Calculated properties

We ran r²SCAN on orthorhombic Ca3AgIn (Cmcm) and found that its reflectance (450 nm) is 37 %, its reflectance (550 nm) is 61 %, its reflectance (633 nm) is 74 % and its reflectance (650 nm) is 75 %.
When monoclinic CaY3Bi4 (P2/c) is calculated with r²SCAN+rVV10, the electrons per atom (filled shells, Y 4d) is 1.9, the electrons per atom (filled shells, Bi 6s) is 1.7, the band centre from the Fermi level (filled shells, Bi 6s) is -10.14 eV, the electrons per atom (filled shells, Bi 6p) is 4.0 and the band centre from the Fermi level (filled shells, Bi 6p) is -1.55 eV.
We ran r²SCAN on Ti6Ga2As (P-62m) and found that its plasma frequency is 2.94 eV, its rms Fermi velocity is 2.67 ×10⁵ m/s, its resistivity times mean free path is 15.8 ×10⁻¹⁶ Ω m², its lowest plasma frequency is 1.73 eV, its highest plasma frequency is 4.47 eV and its resistivity times mean free path along best axis is 7.20 ×10⁻¹⁶ Ω m².
When Zr3Pd4 (R-3) is calculated with r²SCAN, the plasma frequency is 2.65 eV, the rms Fermi velocity is 2.99 ×10⁵ m/s, the resistivity times mean free path is 22.0 ×10⁻¹⁶ Ω m², the lowest plasma frequency is 2.33 eV, the highest plasma frequency is 3.20 eV and the resistivity times mean free path along best axis is 15.6 ×10⁻¹⁶ Ω m².
When tetragonal PtCu4Zn4 (I4/mmm) is calculated with r²SCAN, the formation energy is -0.19 eV per atom.
When Au2InSn2Sb (R3m) is calculated with MS-B86bl, the density of states within about 0.4 eV of the Fermi level is 0.399 states/eV per atom.
We ran r²SCAN on LaYCu2O2Se2 (P4mm) and found that its field gradient Vzz (Cu) is 0.76 ×10²¹ V/m², its field gradient's asymmetry (Cu) is 0.39, its quadrupole coupling size (Cu) is 4.07 MHz, its highest NQR line (Cu) is 2.08 MHz, its field gradient Vzz (O) is -1.36 ×10²¹ V/m² and its field gradient's asymmetry (O) is 0.03.
We ran r²SCAN on tetragonal Ag15InSn4 (P4/mmm) and found that its volume is 18.8 Å³ per atom.
When SrHgAl (Imm2) is calculated with r²SCAN, the states at the Fermi level is 0.41 per eV per atom.
We ran r²SCAN on tetragonal NbPd4Au3 (I4/mmm) and found that its calculated band gap is 0.00 eV.
We ran r²SCAN on tetragonal SrAg5In (I-4m2) and found that its states at the Fermi level is 0.36 per eV per atom.
When tetragonal RhZnSn (P4/nmm) is calculated with r²SCAN, the reflectance (450 nm) is 39 %, the reflectance (550 nm) is 32 %, the reflectance (633 nm) is 45 % and the reflectance (650 nm) is 50 %.
When monoclinic YAu4Ga (P2/m) is calculated with r²SCAN, the mean Bader charge (Y) is 1.83 e, the mean Bader charge (Au) is -0.63 e and the mean Bader charge (Ga) is 0.71 e.
When orthorhombic Sr2WO5 (Pnma) is calculated with HSE06, the calculated least direct gap is 4.37 eV, the calculated band gap with spin-orbit coupling is 4.32 eV and the calculated least direct gap with spin-orbit coupling is 4.34 eV. Experiment gives Sr2WO5 (Pna21) a band gap of 4.0 eV (powder, UV-vis diffuse reflectance).
When V4InAlC2 (P-6m2) is calculated with r²SCAN, the formation energy is -0.53 eV per atom.
When monoclinic SrSn3Te4 (Pm) is calculated with r²SCAN+rVV10, the volume is 33.5 Å³ per atom.
When tetragonal YUPt6 (P4/mmm) is calculated with r²SCAN, the permittivity at 633 nm (ε1) is 26 and the permittivity at 633 nm (ε2) is 21.
We ran r²SCAN on ceria (CeO2) (Fm-3m) and found that its electron density of states mass is 20 m_e, its effective density of conduction states at 300 K is 2.3e+21 per cm³, its distance to the next conduction band is 0.08 eV, its hole mass is 1.5 m_e, its hole density of states mass is 7.9 m_e and its effective density of valence states at 300 K is 5.6e+20 per cm³.
When BaYPdTe3 (Cmcm) is calculated with r²SCAN+rVV10, the interband ε2 (0.5 eV) is 13, the interband ε2 (0.75 eV) is 11, the interband ε2 (1 eV) is 4.5, the interband ε2 (1.25 eV) is 2.0, the interband ε2 (1.5 eV) is 2.4 and the interband ε2 (2 eV) is 3.1.
We ran r²SCAN on Ba2Ga4AlGe3 (P-4m2) and found that its absorption of a small sphere in water (400 to 700 nm) is 11 μm²/μm³ and its absorption of a small sphere in water (700 to 1350 nm) is 4.2 μm²/μm³.
We ran r²SCAN+rVV10 on Cs2AgVS4 (Fddd) (at 300 K) and found that its frequency below which heat is carried (50%) is 27 cm-1 and its frequency below which heat is carried (90%) is 98 cm-1.
We ran HSE06 on a (10-11) slab of rhombohedral Ni6ZnGa8 (R-3) (thickness t = 11.1 Å) and found that its work function is 4.51 eV.
When hexagonal Y6Ag2Ge (P-62m) is calculated with r²SCAN, the calculated band gap is 0.00 eV.
When a thallium atom occupying a lead lattice site in orthorhombic lead uranate (Pbcm) is calculated with r²SCAN, against HSE06's band edges, the defect's donor level, below the conduction-band bottom is 2.21 eV, the dopant acceptor level above the valence-band top is 0.93 eV and the defect's deepest level, from the nearer band edge is 0.93 eV.
When orthorhombic BaTm2Te4 (Pnma) is calculated with HSE06 (remark: 4f levels left out), the calculated least direct gap is 1.34 eV, the calculated band gap with spin-orbit coupling is 1.11 eV and the calculated least direct gap with spin-orbit coupling is 1.11 eV.
We ran G0W0@r²SCAN on GaAlSb2 (R3m) and found that its calculated excess of the least direct gap over the band gap by G0W0, before the exciton is 0.00 eV.
When hydrogen interstitial migration in aluminum nitride (wurtzite, -1 charge state) is calculated with CCSD(T) embedded in RPA+ (remark: this method missed its lab check), the migration barrier (along [0 0 1]) is 1.89 eV.
We ran r²SCAN on tetragonal Y5ZnS4 (I4/m) and found that its resistivity times mean free path along worst axis is 33.7 ×10⁻¹⁶ Ω m².
When PdAu3 (I4/mmm) is calculated with EAM (force field), the lowest optical phonon at the zone centre (negative if imaginary) is 85.86 cm⁻¹.
When monoclinic magnesium antimonide (C2/m) is calculated with r²SCAN+rVV10, the bulk over shear modulus is 2.49, the longitudinal sound speed is 4.06 km/s, the transverse sound speed is 2.08 km/s, the mean sound speed is 2.33 km/s, the Debye temperature is 231 K and the minimum lattice thermal conductivity is 0.51 W/(m K). In experiments on Mg3Sb2 (P-3m1), the longitudinal speed of sound is 3.79 km/s, the transverse speed of sound is 1.98 km/s and the Debye temperature is 241 K (single crystal, calorimetric, T^3 term of low-temperature heat capacity).
We ran r²SCAN on monoclinic Hf2(PO4)2(SeO4) (Cc) and found that its nearest neighbours (P–O) is 1.52 Å, its nearest neighbours (Se–O) is 1.62 Å and its nearest neighbours (Hf–O) is 1.97 Å.
We ran HISS on a (010) slab of orthorhombic TlCdBr3 (Pnma) (thickness t = 4.1 Å) and found that its surface electron affinity is 2.53 eV.